Within r2SCAN meta-GGA, nickel molybdenum nitride (NiMoN2) (P63/mmc) is found to have a largest atomic moment of 1.47 μB, a magnetisation of 0.00 T and a lead of parallel spins over the best other order of -48.4 meV per magnetic atom.
Rb6OSe2 (Fm-3m) was studied in HSE06+D3, where its net moment equals 0.00 μB/atom.
Within DFT (PBEsol), TiW2 (I4/mmm) (remark: without LO-TO splitting) is found to have a top optical phonon of 268 cm-1.
Within PET-OMAD-S (machine-learned potential), β1-NiZn (P4/mmm) is found to have a volume of 11.5 Å³/atom. Experimentally, it has a volume of 12.19 Å³/atom (diffraction).
Within DFT (PBEsol), B1 lead telluride (ε_biax = +1.5% in the (001) plane) is found to have a density of 8.081 g/cm³, a mean distance to the nearest neighbour of 3.218 Å, a shortest distance from Te to its first shell of neighbours of 3.218 Å, a longest distance from Te to its first shell of neighbours of 3.270 Å and a strain normal to the (001) plane of -0.096 %. As measured, unstrained PbTe (Fm-3m) has a density of 8.16 g/cm³ (given as specific gravity).
ordered HfSn0.5Ge0.5O4 (Cmmm) ((001) plane strained biaxially by +1%, remaining dimensions unchanged) was studied in SCAN, where its hole mass (harmonic mean over directions) equals 1.794 m_e.
the Zr-Cu-Sn compound Zr5CuSn3 (P63/mcm) was studied in DFT (PBEsol), where its volume equals 20.5 Å³/atom.
uranyl fluoride (UO2F2) (R-3m) was studied in HSE06+D3, where its calculated band gap equals 5.11 eV.
fluorite-type CoSi2 (Fm-3m) was studied in DFT (PBEsol), where its phonon-limited resistivity at 300 K equals 9.1 μΩ cm. In the lab, it shows a resistivity of 15 μΩ cm (single crystal, 298 K, high residual resistivity from defects).
Heusler ScNi2Sn was studied in r2SCAN meta-GGA, where its share of sunlight that a flat surface absorbs equals 48 %, its plasmonic quality −ε1/ε2 at 800 nm equals 0.00, its reflectance at 800 nm equals 52 % and its transmittance of daylight through a film 10 nm thick equals 38 %.
Within r²SCAN+rVV10, Ga2Te2Se (Cc) is found to have a net moment of 0.00 μB/atom.
A sheet of CrMn2O6 (Cmce) (2 layers) was studied in MACE-MPA-0+D3(BJ) (machine-learned potential), where its cleavage energy equals 0.24 J/m2.
NbSe2Br2 (C2/m) was studied in a calculation of effective masses (r²SCAN on HSE06+D3's structure, without spin-orbit coupling), where its mean hole mass equals 1.75 mₑ, its density-of-states mass of the electrons equals 4.37 mₑ, its electron mass in the lightest direction in r2SCAN equals 0.25 mₑ, its electron mass in the heaviest direction equals 7.53 mₑ, its electrons' distance to the next band at their edge equals 1.06 eV and its density-of-states mass of the holes equals 3.16 mₑ.
Within r2SCAN meta-GGA, neodymium disilicate (Nd2Si2O7) (P21/c) is found to have a bulk modulus of 111 GPa.
Within r²SCANh, CuB4S2 (F23) is found to have a calculated band gap of 2.46 eV.
titanium nitride fluoride (TiNF) (P4/nmm) was studied in r²SCAN+rVV10, where its lowest optical vibration at Γ equals 113 cm⁻¹, its highest vibration at Γ, with the longitudinal shift equals 793 cm⁻¹ and its mean frequency of the polar vibrations equals 278 cm⁻¹.